Simulation summary

At the r²SCAN+rVV10 level, monoclinic C<sub>4</sub>H<sub>2</sub>KN<sub>3</sub>O (P2<sub>1</sub>/c) shows a shear modulus of 6.5 GPa, an elastic modulus (E) of 17.6 GPa, a Poisson's ratio (μ) of 0.36, a calculated density of 1.68 g/cm³, a bulk modulus −V(∂P/∂V) of 19.7 GPa and an elastic anisotropy (universal index) of 4.7.

At the r2SCAN level, rhombohedral BaSr<sub>3</sub>Pd<sub>8</sub> (R3m) shows a shear modulus of 32.7 GPa, an elastic modulus (E) of 87.3 GPa, a Poisson's ratio (μ) of 0.33, a calculated density of 8.43 g/cm³, a bulk modulus −V(∂P/∂V) of 88.1 GPa and an elastic anisotropy (universal index) of 0.34.

At the r2SCAN level, tetragonal Mn<sub>2</sub>GaGe (I4mm) shows a shear modulus of 57 GPa and an elastic modulus (E) of 132 GPa.

At the r²SCAN+rVV10 level, orthorhombic Sr<sub>2</sub>HfSe<sub>4</sub> (Pbam) shows a shear modulus of 27.4 GPa, an elastic modulus (E) of 69.7 GPa, a Poisson's ratio (μ) of 0.27, a calculated density of 5.70 g/cm³, a bulk modulus −V(∂P/∂V) of 50.6 GPa and an elastic anisotropy (universal index) of 0.36.

At the r²SCAN+rVV10 level, LiSrLaAs2 (P63mc) shows a shear modulus of 37 GPa and an elastic modulus (E) of 90 GPa.

At the r2SCAN level, PdGaSb (F-43m) shows a shear modulus of 15.4 GPa, an elastic modulus (E) of 44.0 GPa, a Poisson's ratio (μ) of 0.43, a calculated density of 8.07 g/cm³, a bulk modulus −V(∂P/∂V) of 98.9 GPa and an elastic anisotropy (universal index) of 0.03.

At the r2SCAN level, V4Ru5Cu (P4/mmm) shows a shear modulus of 110 GPa, an elastic modulus (E) of 288 GPa, a Poisson's ratio (μ) of 0.31, a calculated density of 9.70 g/cm³, a bulk modulus −V(∂P/∂V) of 253 GPa and an elastic anisotropy (universal index) of 0.07.

At the r²SCAN+rVV10 level, triclinic CrMo<sub>4</sub>O<sub>15</sub> (P1) shows a shear modulus of 33.1 GPa and an elastic modulus (E) of 79.1 GPa.

According to r2SCAN, DyAl3(BO3)4 (R32) has a shear modulus of 92 GPa and an elastic modulus (E) of 239 GPa.

According to r2SCAN, tetragonal LaVO<sub>4</sub> (I4<sub>1</sub>/a) has a shear modulus of 47.9 GPa, an elastic modulus (E) of 129 GPa, a Poisson's ratio (μ) of 0.34, a calculated density of 5.22 g/cm³, a bulk modulus −V(∂P/∂V) of 135 GPa and an elastic anisotropy (universal index) of 0.61. When LaVO4 (P21/c) is measured, the bulk modulus is 106 GPa (equation of state).

According to r2SCAN, δ′-Ti<sub>2</sub>N has a shear modulus of 115 GPa, an elastic modulus (E) of 287 GPa, a Poisson's ratio (μ) of 0.25, a calculated density of 4.83 g/cm³, a bulk modulus −V(∂P/∂V) of 191 GPa and an elastic anisotropy (universal index) of 0.27. Measurements on Ti2N (P42/mnm) find a density of 4.91 g/cm³ (X-ray density).

According to r²SCAN+rVV10, monoclinic TmMoO<sub>4</sub>F (P2<sub>1</sub>/c) has a shear modulus of 46 GPa and an elastic modulus (E) of 120 GPa.